At the r2SCAN meta-GGA level, LuAgSe₂ (R-3m, #166) shows a formation energy of -1.33 eV per atom.

At the r²SCANh level, MgZnS₂ (I-42d, #122) shows a theoretical least direct gap of 4.02 eV, a density of 3.03 g/cm³ and an energy above competing phases of 26 meV/atom.

At the DFT-LDA level, sinoite (Si₂N₂O) (under uniaxial strain of -1% in the [100] direction) (remark: without LO-TO splitting) shows a highest zone-center phonon of 1091 cm⁻¹.

According to r²SCAN+rVV10, SrNiIn₄ (Cmcm, #63) has a formation energy of -0.40 eV per atom.

At the r2SCAN meta-GGA level, TbTl7 (P4/mmm) shows a formation energy of -0.10 eV per atom.

At the MACE-MPA-0 (machine-learned potential) level, HfZrTi2N4 (P4/mmm) shows a lowest optical phonon at the zone centre (negative if imaginary) of 95.62 cm⁻¹.

At the r2SCAN meta-GGA level, EuBi₂S₄ (R-3m, #166) (remark: the magnetic order is undecided) shows a largest atomic moment of 6.75 μB, a magnetisation of 0.43 T, a size of the spin polarisation at Fermi level of 82 % and a lead of parallel spins over the best other order of 0.0 meV per magnetic atom.

At the r2SCAN meta-GGA level, Th₄C₃N (Pm-3m, #221) shows a formation energy of -0.76 eV per atom.

According to DFT (PBEsol), GaBP₂ (P3m1, #156) has a volume of 15.6 Å³ per atom.

According to r2SCAN meta-GGA, the (111) surface of B2 ScIr (Pm-3m) has a work function of 3.79 eV.

According to PBE0, Al₂PN (R3m, #160) has a theoretical band gap of 0.87 eV.

According to DFT (PBEsol), CsCl-type IrAl has a longitudinal speed of sound in a polycrystal of 5.426 km/s, a transverse speed of sound in a polycrystal of 2.909 km/s and an elastic Debye temperature of 407.6 K.

According to DFT (PBEsol), Y₂BiAs (P4/mmm, #123) has a density of 7.064 g/cm³, a mean distance to the nearest neighbour of 3.004 Å, a mean distance from As to its 6 nearest neighbours of 3.005 Å and a mean distance from Bi to its 6 nearest neighbours of 3.005 Å.

According to r²SCAN, harmonic, TlReO₄ (I4₁/amd, #141) has a lowest optical phonon at Γ (negative if imaginary) by r2SCAN of -28 cm⁻¹, a highest phonon at Γ without the LO shift by r2SCAN of 996 cm⁻¹, a lowest phonon among the waves that double the cell (negative if imaginary) by r2SCAN of -4 cm⁻¹, a most imaginary phonon (negative, or 0 if there is none) by r2SCAN of -28 cm⁻¹ and a top of the phonon spectrum by r2SCAN of 997 cm⁻¹.

At the r²SCAN+U level, V₂O₅ (Fdd2, #43) shows a density of 2.38 g/cm³. As measured, V2O5 (Pmmn) has a density of 3.36 g/cm³ (293 K).

At the r²SCAN+U level, BeMnCl4 (I-4) shows a volume of 25.0 Å³ per atom.

At the r²SCAN+rVV10 level, RbAlS2 (C2/c) shows a volume of 27.6 Å³ per atom.

According to a Pourbaix diagram (r²SCAN, with tabulated energies of ions and oxides), Pt₃Sb₂Se₂ (C2/m, #12) has a share of its atoms other than O and H that dissolve or leave as gas at pH 1 and 0.8 V of 29 %, a volume of the solids with oxygen that it turns into at pH 1 and 0.8 V, over its own of 0.5 and a driving force to decompose in water at pH 1 and 0.8 V of 0.55 eV per atom.

At the r2SCAN meta-GGA level, Hf₂Ta₂O₉ (P-1, #2) shows a density of 10.78 g/cm³, an energy above competing phases of 17 meV/atom and a cohesive energy of 7.57 eV/atom.

At the PBEsol on HSE06 bands+SOC level, InGaN₂ (P-4m2, #115) ((110) in-plane biaxial strain of -2%) shows an electron mobility at 300 K (mean over directions) of 2602 cm²/(V s), an electron mobility at 300 K (in the strained plane, on average) of 2603 cm²/(V s), an electron mobility at 300 K (normal to the strained plane) of 2601 cm²/(V s), a hole mobility at 300 K (mean over directions) of 219.8 cm²/(V s), a hole mobility at 300 K (in the strained plane, on average) of 270.0 cm²/(V s) and a hole mobility at 300 K (normal to the strained plane) of 119.5 cm²/(V s).

According to r²SCAN, of the electrons alone, at long wavelengths, tetragonal PbO has a birefringence of 0.112 and a refractive index of 2.457. Experiment gives it a size of the birefringence of 0.13 (litharge, at 671 nm, ordinary minus extraordinary index, Li light) and a refractive index of 2.61 (litharge, average index, visible).

At the HSE06 hybrid DFT level, Sr₄Hf₃O₁₀ (I4/mmm, #139) shows a theoretical least direct gap of 5.53 eV.

According to DFT (PBE), NaCoMnO₄ (Imma, #74) has a volume of 10.6 Å³ per atom.

According to r2SCAN meta-GGA, NbCuBe4 (F-43m) has a theoretical band gap of 0.00 eV.

According to DFT (PBEsol), ZnInAlO₄ (R3m, #160) has a lowest optical phonon at the zone centre (negative if imaginary) of 92.36 cm⁻¹, a mean lattice thermal conductivity at 300 K of 22.99 W/(m K), a lattice thermal conductivity across the c axis at 300 K of 26.11 W/(m K), a lattice thermal conductivity along the c axis at 300 K of 16.75 W/(m K) and a mean lattice thermal conductivity at 300 K with a single isotope of each element of 23.51 W/(m K).

At the DFT (PBEsol) level, fluorite-type PtAl₂ ((110)-plane biaxial strain: +4.5%, cell clamped out of plane) shows a lowest optical phonon at the zone centre (negative if imaginary) of 183.0 cm⁻¹, an electron-phonon coupling constant λ of 0.450 and an electrons' mean free path at 300 K of 11.57 nm.

According to DFT (PBE), Sr₂W₆P₉ (P-62m, #189) (non-spin-polarized) has a volume of 18.2 Å³ per atom.

According to HSE06 hybrid DFT, CaPoF6 (P42/m) has a formation energy of -2.91 eV per atom.

At the DFT (PBE) level, ScGe (Cmcm, #63) (remark: doubtful) shows a mean Fermi velocity of 4.420 10⁵ m/s.

At the r2SCAN meta-GGA level, Li₅Sr₄Mn₂N₈ (C2, #5) shows a theoretical least direct gap of 0.31 eV.

According to HSE06 hybrid DFT, SrIn₂O₄ (Fd-3m, #227) has a volume of 15.1 Å³ per atom. As measured, SrIn2O4 (Pnma) has a volume of 13.10 Å³/atom (diffraction).

According to HSE06 hybrid DFT, Li₆Zr₄S₁₁ (P-1, #2) has a theoretical least direct gap of 2.17 eV.